{"formula": "Y3PtAl3Ge2", "sg": "P-62m", "xc": "DFT-r2SCAN", "remark": "metallic, and in good metals electrons carry most of the heat", "electronic thermal conductivity from the Wiedemann–Franz law at 300 K [W m-1 K-1]": 9.5, "Pugh's ductility index (B/G)": 1.70, "longitudinal speed of sound [km/s]": 5.21, "S-wave velocity V_S [km/s]": 2.99, "average acoustic velocity [km/s]": 3.32, "Debye temperature [K]": 365, "minimum lattice thermal conductivity [W m-1 K-1]": 0.85}
{"formula": "monoclinic BaO6Br2", "sg": "C2/c, no. 15", "xc": "SevenNet-0 (machine-learned potential)", "remark": "doubtful: it relaxed to a cell whose proportions differ from the given one's by over 8%", "enthalpy of formation [eV/atom]": -0.79, "measured": "formation enthalpy -752.7 kJ/mol (compiled standard thermochemical table)"}
{"formula": "tetragonal ordered InP0.2As0.8", "sg": "I-4m2, no. 119", "case": "-1.2% (001) biaxial strain", "xc": "DFT-PBEsol", "lowest ω_opt(Γ) (< 0 if imaginary) [1/cm]": 41.80}
{"formula": "tetragonal Ir6MnRe", "sg": "P4/mmm, no. 123", "xc": "r²SCAN+DMFT at 600 K with a fixed double counting", "magnetic-ion share of the DMFT DOS at the gap edge where that share is smaller (0 if gapless or if a wide band sets the gap) [%]": 0.00, "DMFT average long-lived local moment per Mn atom [Bohr magnetons]": 3.09}
{"formula": "monoclinic Sn2NiTi8", "sg": "Cm, no. 8", "xc": "DFT-r2SCAN", "number of electrons in occupied 3d states per Ti atom": 2.9, "normalized first moment of the occupied Ti 3d projected density of states about E_F [eV]": -1.32, "number of electrons in occupied 3d states per Ni atom": 8.8, "normalized first moment of the occupied Ni 3d projected density of states about E_F [eV]": -2.28, "number of electrons in occupied 5s states per Sn atom": 1.4, "normalized first moment of the occupied Sn 5s projected density of states about E_F [eV]": -8.24}
{"formula": "triclinic ordered Mg0.25Zn0.25Hg0.5O", "sg": "P-1, no. 2", "xc": "DFT-r2SCAN", "enthalpy of formation [eV/atom]": -1.28}
{"formula": "orthorhombic CuBaO2", "sg": "Pnma, no. 62", "xc": "r²SCAN+U", "maximal altermagnetic spin-splitting energy [eV]": 0.06, "mean altermagnetic spin-splitting energy ⟨ΔE⟩ [eV]": 0.006, "E(lowest non-altermagnetic order) − E(lowest altermagnetic order) [meV per magnetic atom]": 1.0}
{"formula": "hexagonal MoV4S8", "sg": "P6_3/mmc, no. 194", "xc": "DFT-HSE06", "calculated spin-resolved band gap (one channel) [eV]": 0.63}
{"formula": "monoclinic NpThK2Te4", "sg": "P2/m, no. 10", "xc": "r²SCAN+rVV10", "DOS(E_F) (with SOC) [per eV per atom]": 0.53}
{"formula": "CuNbO3 (021) [C2/m] on top of dicalcium silicide (001) [Pnma]", "xc": "r²SCAN+rVV10", "separation work [J m-2]": 2.12, "shortest interatomic distance across the interface [angstrom]": 1.77, "interface dipole barrier [eV]": 2.31}
{"formula": "SrInGaSnO6", "sg": "R3", "xc": "DFT-r2SCAN", "lowest ω_opt(Γ) (< 0 if imaginary) [1/cm]": 126.4, "ε_∞ (isotropic average)": 4.098, "n_∞ (orientational average)": 2.024, "Δn (n_e − n_o)": -0.029}
{"formula": "hexagonal In2Rb2As2O(0001) slab", "sg": "P6_3/mmc, no. 194", "xc": "r²SCAN+rVV10", "surface energy per unit area [J m-2]": 0.48}
{"formula": "C11H8Br3HgN3O", "sg": "C2/m", "xc": "r²SCAN+rVV10", "number of electrons in occupied 5d states per Hg atom": 9.9, "Hg 5d-band center vs. VBM (occupied states) [eV]": -6.57, "number of electrons in occupied 2p states per C atom": 2.6, "C 2p-band center vs. VBM (occupied states) [eV]": -5.19, "number of electrons in occupied 2p states per O atom": 4.6, "O 2p-band center vs. VBM (occupied states) [eV]": -3.12}
{"formula": "hexagonal Au", "sg": "P6/mmm, no. 191", "xc": "rSCAN", "V/N [Å³ per atom]": 19.1, "measured": "Au (Fm-3m): volume 16.88 Å³/atom (293 K, diffraction)"}
{"formula": "triclinic LiSiH6I", "sg": "P1, no. 1", "xc": "r²SCAN+rVV10", "average partial charge on lithium by Bader partitioning [e]": 0.90, "average partial charge on silicon by Bader partitioning [e]": 2.74, "average partial charge on hydrogen by Bader partitioning [e]": -0.46, "average partial charge on iodine by Bader partitioning [e]": -0.85}
{"formula": "Ba3MgSb2O9", "sg": "P63/mmc", "xc": "DFT-r2SCAN", "absolute value of eQV_zz/h at the antimony nucleus [MHz]": 28.0, "max. NQR freq. (Sb) [MHz]": 8.40}
{"formula": "FrK4Br5", "sg": "Immm", "case": "+3.6% uniaxial strain along [010], other dimensions held", "xc": "HLE16", "ε_∞ (isotropic average)": 2.057, "n_∞ (orientational average)": 1.434}
{"formula": "tetragonal TiMnCa2O6", "sg": "I4/m, no. 87", "xc": "DFT-HSE06", "calculated E_gap [eV]": 2.94}
{"formula": "trigonal In2BiYO6", "sg": "P-3m1, no. 164", "case": "1/1 SL", "xc": "DFT-PBEsol", "enthalpy of formation [eV/atom]": -1.99}
{"formula": "monoclinic BiSb3Se6", "sg": "P2_1/m, no. 11", "xc": "r²SCAN shifted to the HSE06 gap with spin–orbit coupling", "zero-frequency electronic refractive index": 4.16, "high-frequency dielectric constant": 17.3, "589 nm refractive index": 4.82, "birefringence Δn at long wavelengths": 0.597, "birefringence at a wavelength of 589 nm": 0.644, "optical absorption edge at 1 μm⁻¹ (direct transitions only) [eV]": 0.85}
{"formula": "tetragonal Pt4YLa2Ge3", "sg": "P-4m2, no. 115", "xc": "DFT-r2SCAN", "bare intraband plasma frequency ħω_p [eV]": 3.47, "unscreened plasma energy (minimum over polarisation directions) [eV]": 3.22, "lowest bulk plasmon energy [eV]": 13.77, "opaque-surface solar absorptance α_sol [%]": 49, "daylight transmission at 10 nm thickness [%]": 33, "hyperbolic spectral bandwidth Δ(ħω) [eV]": 0.00}
{"formula": "LaAlAs2O6", "sg": "R-3", "xc": "DFT-r2SCAN", "harmonic mean of the directional hole effective masses [m₀]": 2.012}
{"formula": "tetragonal Cu2CaAs2", "sg": "I4/mmm, no. 139", "xc": "DFT-r2SCAN", "L* (CIELAB colour)": 71, "redness (a*)": 0.00, "color parameter b*": -1, "C*": 1}
{"formula": "Y3PTe2", "sg": "P-3m1", "xc": "r²SCAN+rVV10", "shear modulus G [GPa]": 42.9, "tensile modulus [GPa]": 108, "negative ratio of transverse to axial strain": 0.26, "crystal density [g/cm3]": 5.72, "bulk modulus (K) [GPa]": 73.4, "A^U": 1.4}